First-principles data

Mg2AgAuSb2 [P-4m2, no. 115] by DFT (PBEsol) => mean linear thermal expansion coefficient at 300 K 15.00 10⁻⁶/K, mean Grüneisen parameter at 300 K 1.842, heat capacity at constant pressure at 300 K 148.08 J/(mol K), entropy at 298.15 K 236.88 J/(mol K)
hcp magnesium (Mg) by DFT (PBEsol) => mean linear thermal expansion coefficient at 300 K 23.08 10⁻⁶/K, mean Grüneisen parameter at 300 K 1.498, heat capacity at constant pressure at 300 K 24.51 J/(mol K), entropy at 298.15 K 31.59 J/(mol K); vs measured: linear thermal expansion coefficient = 26 10⁻⁶/K (hcp, 273 to 373 K), Grüneisen parameter = 1.46 (at normal volume (V/V0 = 1)), heat capacity = 24.89 J/(mol K) (hcp, 298.15 K), standard entropy = 32.51 J/(mol K) (298 K)
CuAgIn2Te4 [I-4, no. 82] by PET-OMAD-S (machine-learned potential) => mean linear thermal expansion coefficient at 300 K 4.946 10⁻⁶/K, mean Grüneisen parameter at 300 K 0.529, heat capacity at constant pressure at 300 K 194.48 J/(mol K), entropy at 298.15 K 366.56 J/(mol K)
lithium oxide (Li2O) [Fm-3m, no. 225] by DFT-LDA => mean linear thermal expansion coefficient at 300 K 17.32 10⁻⁶/K, mean Grüneisen parameter at 300 K 1.329, heat capacity at constant pressure at 300 K 51.60 J/(mol K), entropy at 298.15 K 33.57 J/(mol K); vs measured: linear thermal expansion coefficient = 33.6 10⁻⁶/K (300 to 1280 K, mean linear coefficient), heat capacity = 54.1 J/(mol K) (298 K), standard entropy = 9.056 cal/(mol K) (fluorite, 298 K)